We ran r2SCAN on CaBiSe2Br (space group C2/m) (+1.5% equibiaxial strain in (001)) and found that its unit-cell edge length a is 14.15 Å, its lattice parameter b is 4.239 Å, its c-axis lattice parameter is 10.47 Å, its mass density is 5.150 g/cm³, its mean nearest-neighbour (NN) spacing is 2.812 Å and its smallest first-neighbour distance of selenium is 2.712 Å.
When Li substituting for Sn in pyrite-type SnO2 (space group Pa-3) (1 in 16) is calculated with r2SCAN, the unit-cell edge length a is 5.100 Å, the average nearest-neighbor distance at the 6-coordinate dopant site is 2.107 Å and the change in average atomic volume is -0.020 %.
We ran PBEsol on PrNi5 (space group P6/mmm) (+0.8% biaxial strain in the (0001) plane) and found that its unit-cell edge length a is 4.825 Å, its c-axis lattice parameter is 3.905 Å, its mass density is 9.160 g/cm³, its mean nearest-neighbour (NN) spacing is 2.463 Å, its smallest first-neighbour distance of praseodymium is 2.786 Å and its maximum first-shell bond length around praseodymium is 3.104 Å. As measured, unstrained PrNi5 (CaCu5 type, P6/mmm) has a density of 8.55 g/cm³ (X-ray density from lattice constants). As measured, unstrained PrNi5 (P6/mmm) has a = 4.971, c = 3.972 Å (diffraction).
We ran HSE06 on Ti at the Nb position in Cs5Nb2S4Cl9 (space group Immm) (substituted fraction x = 1/4) and found that its unit-cell edge length a is 7.379 Å, its lattice parameter b is 10.54 Å, its c-axis lattice parameter is 16.58 Å, its average nearest-neighbor distance at the 9-coordinate dopant site is 2.580 Å and its change in average atomic volume is -0.170 %.